Simulation summary

BaIr$_{2}$P$_{2}$ (space group I4/mmm, tetragonal) by anisotropic Eliashberg theory in PBEsol → T$_{c}$ obtained by solving the anisotropic Eliashberg equations 2.0 K [expt.: superconducting temperature = 2.1 K (by resistivity and magnetisation, on a polycrystal)]